When FeCdSn2SbAs3 (space group Cm) is calculated with r2SCAN meta-GGA (remark: not the ground state), the ρ is 5.552 g/cm^3, the nearest-neighbor distance averaged over all atoms is 2.533 Å, the lattice constant a is 8.496 Å, the cell parameter along the b axis is 8.621 Å, the c is 7.450 Å and the lattice angle β of the conventional cell is 124.4 °.
We ran r2SCAN meta-GGA on Dy3Pd2Ga9 (space group Immm) and found that its ρ is 8.82 g/cm^3, its decomposition energy (negative if stable) is -6 meV per atom and its DOS at the Fermi level is 0.18 per eV per atom.
We ran r2SCAN meta-GGA on Co2Pd2Zn9 (space group I-43m) and found that its ρ is 8.39 g/cm^3, its decomposition energy (negative if stable) is 107 meV per atom, its cohesive energy E<sub>c</sub> is 2.53 eV/atom and its DOS at the Fermi level is 0.39 per eV per atom.
When Ba2MgAg4In3 (space group P-4m2) is calculated with r2SCAN meta-GGA, the ρ is 6.63 g/cm^3.
When Fe<sub>4</sub>GaGe<sub>3</sub> (space group #146) is calculated with r2SCAN meta-GGA, the ρ is 8.15 g/cm^3.
When ZnO–HfO<sub>2</sub>–SnO<sub>2</sub> glass (66 mol% ZnO, 17 mol% HfO<sub>2</sub>, 17 mol% SnO<sub>2</sub>) is calculated with r2SCAN+rVV10 (remark: a learned potential made the glass), the mass density is 6.797 g/cm^3, the elastic modulus is 123.694 GPa, the mean cation coordination number is 4.960, the average nearest-neighbor bond length is 2.034 Å and the energy of formation is -2.071 eV/atom.
When ZrPd<sub>2</sub>Ga (space group #225) is calculated with r2SCAN meta-GGA, the ρ is 9.423 g/cm^3, the nearest-neighbor distance averaged over all atoms is 2.776 Å, the lattice constant a is 6.411 Å and the average Ga-site bond length (8 nearest neighbors) is 2.776 Å. Experimentally, it has a = 6.375 Å (polycrystal, powder XRD).
We ran r2SCAN+rVV10 on Pb<sub>5</sub>SnO<sub>8</sub> (space group #18) and found that its ρ is 8.65 g/cm^3, its decomposition energy (negative if stable) is 2 meV per atom and its cohesive energy E<sub>c</sub> is 4.37 eV/atom.
We ran DFT-LDA on chromium gallium carbide MAX phase (space group #194) and found that its ρ is 7.37 g/cm^3, its decomposition energy (negative if stable) is -13 meV per atom and its DOS at the Fermi level is 0.76 per eV per atom. Measurements on Cr2GaC (P63/mmc) find a density of 6.81 g/cm³ (theoretical density from lattice parameters).
When Zr<sub>3</sub>CBi (space group #62) is calculated with r2SCAN meta-GGA, the ρ is 8.44 g/cm^3, the decomposition energy (negative if stable) is 160 meV per atom, the cohesive energy E<sub>c</sub> is 5.95 eV/atom and the DOS at the Fermi level is 0.49 per eV per atom.
When Ta<sub>2</sub>O<sub>5</sub>–SiO<sub>2</sub>–HfO<sub>2</sub> glass (47.1 mol% Ta<sub>2</sub>O<sub>5</sub>, 33.8 mol% SiO<sub>2</sub>, 19.1 mol% HfO<sub>2</sub>) is calculated with r2SCAN+rVV10 (remark: a learned potential made the glass), the mass density is 6.65 g/cm^3.
When Li<sub>6</sub>Zn<sub>5</sub>Sn (space group #71) is calculated with DFT (PBEsol), the ρ is 4.534 g/cm^3, the nearest-neighbor distance averaged over all atoms is 2.636 Å, the lattice constant a is 4.258 Å, the cell parameter along the b axis is 6.602 Å, the c is 12.70 Å and the average bond length from Li to its 14 closest atoms is 2.867 Å.
We ran r2SCAN meta-GGA on glassy Fe<sub>56</sub>Co<sub>27</sub>B<sub>17</sub> (remark: a learned potential made the glass) and found that its mass density is 7.69 g/cm^3.
When LuIn<sub>3</sub>O<sub>6</sub> (space group #155) is calculated with r2SCAN meta-GGA, the ρ is 7.86 g/cm^3, the decomposition energy (negative if stable) is 33 meV per atom and the cohesive energy E<sub>c</sub> is 5.15 eV/atom.
We ran r2SCAN meta-GGA on Y<sub>2</sub>ScNbO<sub>7</sub> (space group #74) and found that its ρ is 5.13 g/cm^3 and its cohesive energy E<sub>c</sub> is 7.11 eV/atom.
When Sn<sub>2</sub>Bi<sub>2</sub>TeS<sub>4</sub> (space group #8) is calculated with r2SCAN meta-GGA, the ρ is 5.724 g/cm^3, the nearest-neighbor distance averaged over all atoms is 2.701 Å, the lattice constant a is 13.63 Å, the cell parameter along the b axis is 5.683 Å, the c is 9.612 Å and the lattice angle β of the conventional cell is 134.7 °.